Na2O (Fm-3m): calculated and measured properties

### Cohesive energy
| source | value | notes |
|---|---|---|
| r2SCAN+rVV10 | 3.09 eV/atom | calculated |
| r2SCAN meta-GGA | 3.02 eV/atom | calculated |
| DFT (PBE) | 2.96 eV/atom | calculated |
| RPA, on the r2SCAN structure | 2.92 eV/atom | calculated |
| AFQMC on cohesion (with the RPA's size correction) | 3.062 eV/atom | calculated |
| the RPA on formation and cohesion (on r2SCAN's orbitals) | 2.92 eV/atom | calculated |
| diffusion Monte Carlo, on the r2SCAN structure | 3.02 eV/atom | calculated |
| diffusion Monte Carlo on cohesion (with LDA's fixed nodes) | 3.04 eV/atom | calculated |
| AFQMC, on the r2SCAN structure | 3.06 eV/atom | calculated |
| experiment | 3.03 eV per atom | heats of formation |
| experiment | 879.04 kJ/mol, or 3.0369 eV per atom | atomization enthalpy from thermochemical formation enthalpies |

### Density
| source | value | notes |
|---|---|---|
| SCAN | 2.5 g/cm³ | calculated |
| r2SCAN+rVV10 | 2.5 g/cm³ | calculated |
| r2SCAN meta-GGA | 2.48 g/cm³ | calculated |
| HSE06+D3 | 2.65 g/cm³ | calculated |
| DFT (PBE) | 2.356 g/cm³ | calculated |
| r2SCAN+U | 2.48 g/cm³ | calculated |
| rev-vdW-DF2 | 2.41 g/cm³ | calculated |
| DFT (PBEsol) | 2.435 g/cm³ | calculated |
| HSEsol | 2.53 g/cm³ | calculated |
| r2SCAN0 | 2.54 g/cm³ | calculated |
| HSE06 hybrid DFT | 2.46 g/cm³ | calculated |
| r2SCANh | 2.5 g/cm³ | calculated |
| experiment | 2.36 g/cm³ | - |
| experiment | 2.39 g/cm³ | 298 K |
| experiment | 2.395 g/cm³ | - |

### Heat capacity at 300 K
| source | value | notes |
|---|---|---|
| DFT (PBE) | 69.81 J/(K mol Na2O) | calculated |
| r2SCAN+U, quasi-harmonic to first order, at constant pressure, with the electrons' part, if any | 68.7 J/(K mol Na2O) | calculated |
| DFT-LDA | 67.8 J/(K mol Na2O) | calculated |
| PET-OMAD-S (machine-learned potential) | 69.42 J/(K mol Na2O) | calculated |
| DFT (PBEsol) | 69.21 J/(K mol Na2O) | calculated |
| experiment | 69.1 J/(mol K) | heat capacity, 298 K |
| experiment | 69.12 J/(mol K) | heat capacity, 298 K |
| experiment | 68.2 J/(mol K) | heat capacity, C1 type, 298 K |
| experiment | 69.09 J/(mol K) | heat capacity, 298.15 K, evaluated compilation |